First-principles data

MoNbAs3 (C2/m, #12) was studied in PET-OMAD-S (machine-learned potential), where its lowest optical phonon at the zone centre (negative if imaginary) equals 51.02 cm⁻¹. Within DFT (r2SCAN), Sr2AlVO6 (Fm-3m) is found to have a lowest optical phonon at the zone centre (negative if imaginary) of 131.0 cm⁻¹, a mean electronic relative permittivity of 5.554, a long-wavelength refractive index (mean over directions) of 2.357 and a birefringence (extraordinary less ordinary index) of 0.000. MgTaRu2 (P4/mmm, #123) was studied in DFT-PBEsol, where its lowest optical phonon at the zone centre (negative if imaginary) equals 107.6 cm⁻¹, its reflectance at 589 nm equals 54.71 %, its extinction coefficient at 589 nm equals 3.101 and its refractive index at 193 nm equals 1.331. LiScO2 (I-42d, #122) was studied in MACE-MPA-0 (machine-learned potential), where its lowest optical phonon at the zone centre (negative if imaginary) equals 191.3 cm⁻¹. La2Mn2O3Te2 (I4/mmm, #139) (on the lattice of La2Mn2O3Se2) was studied in hybrid DFT (HSE06), where its lowest optical phonon at the zone centre (negative if imaginary) equals 78.12 cm⁻¹. Within DFT (r2SCAN), orthorhombic ZnAs is found to have a lowest optical phonon at the zone centre (negative if imaginary) of 57.72 cm⁻¹, a mean lattice thermal conductivity at 300 K of 3.422 W/(m K) and a mean lattice thermal conductivity at 300 K with a single isotope of each element of 3.439 W/(m K). Experimentally, it has a thermal conductivity of 2 W/(m K) (295 K, total conductivity measured at 2-400 K). Ca9Te2Se (C2/m, #12) was studied in DFT (r2SCAN), where its lowest optical phonon at the zone centre (negative if imaginary) equals 48.75 cm⁻¹. Within HISS, LiZn2GaCd (I-4m2, #119) (remark: doubtful: it relaxed to a cell whose proportions differ from the given one's by over 8%) is found to have a lowest optical phonon at the zone centre (negative if imaginary) of 58.25 cm⁻¹. HgScAu2Si2 (P-6m2, #187) (+1.5% biaxial strain in the (0001) plane) was studied in DFT-PBEsol, where its lowest optical phonon at the zone centre (negative if imaginary) equals 66.72 cm⁻¹. Within DFT (r2SCAN), YNiC2 (Amm2) is found to have a lowest optical phonon at the zone centre (negative if imaginary) of 196.7 cm⁻¹. Mg2TiAl (P4/mmm, #123) was studied in hybrid DFT (HSE06), where its lowest optical phonon at the zone centre (negative if imaginary) equals 224.3 cm⁻¹. Within hybrid DFT (HSE06), BeZn2STe2 (P63mc) (+3% biaxial strain in the (11-20) plane) is found to have a lowest optical phonon at the zone centre (negative if imaginary) of 31.09 cm⁻¹. Within PET-OMAD-S (machine-learned potential), Zn2Y2Cu2As3P (Cm, #8) (+1% biaxial strain in the (001) plane) is found to have a lowest optical phonon at the zone centre (negative if imaginary) of 59.65 cm⁻¹. SnZn4S5 (Imm2, #44) (on the lattice of SnZn4Se5) was studied in DFT (r2SCAN), where its lowest optical phonon at the zone centre (negative if imaginary) equals -114.0 cm⁻¹. Mg2Zn3Se5 (R3m) was studied in DFT (r2SCAN), where its lowest optical phonon at the zone centre (negative if imaginary) equals 36.00 cm⁻¹, its mean electronic relative permittivity equals 5.435, its long-wavelength refractive index (mean over directions) equals 2.331 and its birefringence (extraordinary less ordinary index) equals -0.041. Within PET-OMAD-S (machine-learned potential), hexagonal PtSn (+1.6% biaxial strain in the (11-20) plane, other dimensions held) is found to have a lowest optical phonon at the zone centre (negative if imaginary) of 72.37 cm⁻¹. Within rVV10, Ca2TeI2 (R-3m, #166) (on the lattice of Sr2TeI2) is found to have a lowest optical phonon at the zone centre (negative if imaginary) of 41.29 cm⁻¹. Ba2MnTeO6 (Fm-3m, #225) was studied in PBE0 (remark: not the ground state), where its lowest optical phonon at the zone centre (negative if imaginary) equals 101.9 cm⁻¹. HfSeTe (C2/m, #12) was studied in rev-vdW-DF2, where its lowest optical phonon at the zone centre (negative if imaginary) equals 55.08 cm⁻¹. Within DFT (LDA), Ba2SrSc (Pmmm, #47) is found to have a lowest optical phonon at the zone centre (negative if imaginary) of 36.56 cm⁻¹. MoTaS2Se2 (P-6m2, #187) was studied in r2SCAN+D3(BJ), where its lowest optical phonon at the zone centre (negative if imaginary) equals 22.80 cm⁻¹. Mg4SnSe2Te3 (R3m, #160) (+2% biaxial strain in the (0001) plane) was studied in DFT-PBEsol, where its lowest optical phonon at the zone centre (negative if imaginary) equals 45.29 cm⁻¹. Within DFT (r2SCAN), MoPdNi2Ge2 (P4mm, #99) (-1% uniaxial strain along [001]) is found to have a lowest optical phonon at the zone centre (negative if imaginary) of 98.24 cm⁻¹. eta-Ti3N2 (R-3m, #166) (at 5 GPa) was studied in HSE12, where its lowest optical phonon at the zone centre (negative if imaginary) equals 176.7 cm⁻¹. PdGaSn (F-43m, #216) was studied in PET-OMAD-S (machine-learned potential), where its lowest optical phonon at the zone centre (negative if imaginary) equals 134.0 cm⁻¹. Within DFT (r2SCAN), PbTe (P63/mmc) (+2.4% biaxial strain in the (11-20) plane, other dimensions held) is found to have a lowest optical phonon at the zone centre (negative if imaginary) of -53.98 cm⁻¹. In3AlAsP3 (Pmm2) was studied in rev-vdW-DF2, where its lowest optical phonon at the zone centre (negative if imaginary) equals 60.22 cm⁻¹. red ZnP2 (+3% biaxial strain in the (001) plane, other dimensions held) was studied in DFT (r2SCAN), where its lowest optical phonon at the zone centre (negative if imaginary) equals 58.05 cm⁻¹, its mean electronic relative permittivity equals 8.977 and its long-wavelength refractive index (mean over directions) equals 2.996. In experiments on unstrained ZnP2 (P41212), the refractive index is 3.115 (single crystal, at 632.8 nm, along c, 293 K). Within DFT (r2SCAN), VTiSn2C4 (P3m1, #156) is found to have a lowest optical phonon at the zone centre (negative if imaginary) of 61.33 cm⁻¹. Sr2HfTe4 (Pbam, #55) was studied in SevenNet-l3i5+D3(BJ) (machine-learned potential), where its lowest optical phonon at the zone centre (negative if imaginary) equals 17.41 cm⁻¹. Be3MgSeTe3 (R3m, #160) (-2.4% uniaxial strain along [0001], other dimensions held) was studied in hybrid DFT (HSE06), where its lowest optical phonon at the zone centre (negative if imaginary) equals 36.49 cm⁻¹. Lu2SbTe (R3m, #160) was studied in PET-MAD-S 1.6 (machine-learned potential), where its lowest optical phonon at the zone centre (negative if imaginary) equals 90.96 cm⁻¹.